Simulation summary

hexagonal InGaO$_3$ [P6$_3$/mmc, hexagonal] was studied in r2SCAN meta-GGA, where its average volume per atom equals 11.5 Å³/atom. Experiment gives InGaO3 (P63/mmc) a volume of 11.42 Å³/atom (diffraction).
Rb$_2$TlAlF$_6$ [Fm$\bar{3}$m, cubic] was studied in r2SCAN meta-GGA, where its average volume per atom equals 17.5 Å³/atom.
Within r2SCAN meta-GGA, Ca$_2$AgF$_6$ [P4$_2$/mnm, tetragonal] is found to have an average volume per atom of 15.4 Å³/atom.
Within r2SCAN meta-GGA, RhAg3Zn4 [P4/mmm] is found to have an average volume per atom of 14.9 Å³/atom.
Cs$_2$PdAs$_2$ [Cmcm, orthorhombic] was studied in HSE06 hybrid DFT, where its average volume per atom equals 34.9 Å³/atom.
Within DFT (PBEsol), MnCo [Pmma, orthorhombic] (under an applied pressure of 2 GPa) is found to have an average volume per atom of 9.9 Å³/atom.
EuZnSi [P63/mmc] was studied in MS-PBEl, where its average volume per atom equals 21.7 Å³/atom. When EuZnSi (P63/mmc) is measured, the volume is 23.02 Å³/atom (diffraction).
C14H14N4Se6 [P-1] was studied in r2SCAN+D3(BJ), where its average volume per atom equals 11.1 Å³/atom.
Tl4YCl7 [C2/m] was studied in r2SCAN+rVV10, where its average volume per atom equals 30.2 Å³/atom.
Al$_3$B$_2$P$_3$As$_2$ [R3m, rhombohedral] (-1.5% biaxial strain parallel to (0001)) was studied in DFT (PBEsol), where its average volume per atom equals 17.2 Å³/atom.
SnGe3Si6 [Imm2] was studied in r2SCAN meta-GGA, where its average volume per atom equals 22.1 Å³/atom.
RuCuAl$_3$ [I4mm, tetragonal] was studied in DFT (PBEsol), where its average volume per atom equals 13.6 Å³/atom.
tetragonal TbRu2B2 [I4/mmm, no. 139] was studied in HSE06 hybrid DFT, where its average volume per atom equals 14.8 Å³/atom.
Within PET-OMAD-S (machine-learned potential), CdSnGePAs [P1, triclinic] is found to have an average volume per atom of 23.5 Å³/atom.
Ti3IrPdIn3 [P-6] was studied in r2SCAN meta-GGA, where its average volume per atom equals 17.9 Å³/atom.
CsAgNpBr5 [C2/c] was studied in r2SCAN+U, where its average volume per atom equals 39.9 Å³/atom.